Within DD-r²SCANH, rock-salt BaO in Fm-3m (+1% biaxial strain in the (001) plane) is found to have a theoretical band gap Eg of 4.11 eV. Experiment gives unstrained BaO (Fm-3m) a band gap of 4.2 eV (single crystal). Within QSGW with the vertex, ZnSc2S4 in Fd-3m (on the r2SCAN structure) is found to have a theoretical band gap Eg of 2.27 eV. As measured, ZnSc2S4 (Fd-3m) has a band gap of 2.07 eV (powder, diffuse reflectance). GeAs2Se4 in R-3m was studied in DD-RSH-CAM with spin-orbit coupling, where its theoretical band gap Eg equals 0.62 eV. Within WC, In3Pb in Pm-3m is found to have a theoretical band gap Eg of 0.00 eV. Al2Se3 in Pna21 (at 3 GPa) was studied in GW (G0W0@r²SCAN), where its theoretical band gap Eg equals 1.90 eV. Experiment gives Al2Se3 (α) at ambient pressure a band gap of 3.1 eV. Within DFT-HSE06, (O2)SnF5 in C2 is found to have a theoretical band gap Eg of 2.86 eV. C10H20I8S4 in P-1 was studied in r²SCAN+rVV10, where its theoretical band gap Eg equals 2.11 eV. C8H6N2S6 in P21/c (at 0.5 GPa) was studied in rVV10, where its theoretical band gap Eg equals 0.39 eV. C16H7CuN9 in P-1 was studied in DFT-HSE06, where its theoretical band gap Eg equals 2.65 eV. Mn2FeB2 in Cmmm was studied in DFT-r2SCAN, where its theoretical band gap Eg equals 0.00 eV. Y5Si4 in Pnma was studied in DFT-r2SCAN, where its theoretical band gap Eg equals 0.00 eV. Cs2AlAsS in C2/m was studied in HSE06+D3, where its theoretical band gap Eg equals 2.93 eV. CaAgCl3 in C2/m was studied in DFT-HSE06, where its theoretical band gap Eg equals 4.67 eV. Cs4AtBr3 in Cmmm was studied in DFT-HSE06, where its theoretical band gap Eg equals 4.59 eV. SrPdBr6 in R-3 was studied in PBEsol+DMFT, where its theoretical band gap Eg equals 1.31 eV. Within AK13, AlBN2 in Pmn21 (+3% biaxial strain in the (100) plane, other dimensions held) is found to have a theoretical band gap Eg of 5.16 eV. Within GW (G0W0@r²SCAN), MoO3 in Cmcm is found to have a theoretical band gap Eg of 0.68 eV. As measured, MoO3 (orthorhombic layered, Pnma) has a band gap of 3.0 eV. Within DFT-HSE06, ScIn2N3 in Cmc21 is found to have a theoretical band gap Eg of 1.81 eV. the AgSbS (100) surface in Pnma (18.5 Å film) was studied in HSE12s+SOC, where its theoretical band gap Eg equals 0.88 eV. ordered Ta0.8Nb0.2Se2 in R3m was studied in r²SCAN+rVV10, where its theoretical band gap Eg equals 0.00 eV. orthorhombic perovskite CaHfS3 was studied in r²SCANh, where its theoretical band gap Eg equals 2.38 eV. Pb4Cd2S3Se3 in C2/m was studied in HSE12s+SOC, where its theoretical band gap Eg equals 0.76 eV. chalcopyrite AgAlSe2 in I-42d (+1% uniaxial strain along [001]) was studied in DFT-PBEsol, where its theoretical band gap Eg equals 1.07 eV. In the lab, unstrained AgAlSe2 (I-42d) shows a band gap of 2.7 eV (powder, diffuse reflectance). Tb3SbSe3 in I4132 was studied in DFT-HSE06 (remark: 4f levels left out), where its theoretical band gap Eg equals 0.75 eV. Within HSE06+D3(BJ), SiS in Cmc21 (+1.5% uniaxial strain along [100]) (remark: doubtful: the cells may differ in a second way, such as a distortion that only some of them made, so their differences needn't come from the stated change) is found to have a theoretical band gap Eg of 0.63 eV. Sr2AlSi in P21/m was studied in DFT-r2SCAN, where its theoretical band gap Eg equals 0.00 eV. monoclinic Cu2GeS3 in Cc (on the r2SCAN structure) was studied in PBE0, where its theoretical band gap Eg equals 1.84 eV. When it is measured, the band gap is 1.65 eV (powder, 295 K, quantum-efficiency edge). Na2ZrN2 in P-3m1 was studied in vdW-DF3-opt2, where its theoretical band gap Eg equals 0.00 eV. Within DFT-HSE06, Ac3Re2O10 in C2/m is found to have a theoretical band gap Eg of 1.25 eV. Fe3B in I-42m (-2.4% biaxial strain in the (100) plane) was studied in DFT-HSE06, where its theoretical band gap Eg equals 0.00 eV. Within r²SCAN+U, NiIn2SnO6 in R3 is found to have a theoretical band gap Eg of 1.91 eV. Within DFT-HSE06, La2HfSe5 in Pnma is found to have a theoretical band gap Eg of 1.42 eV.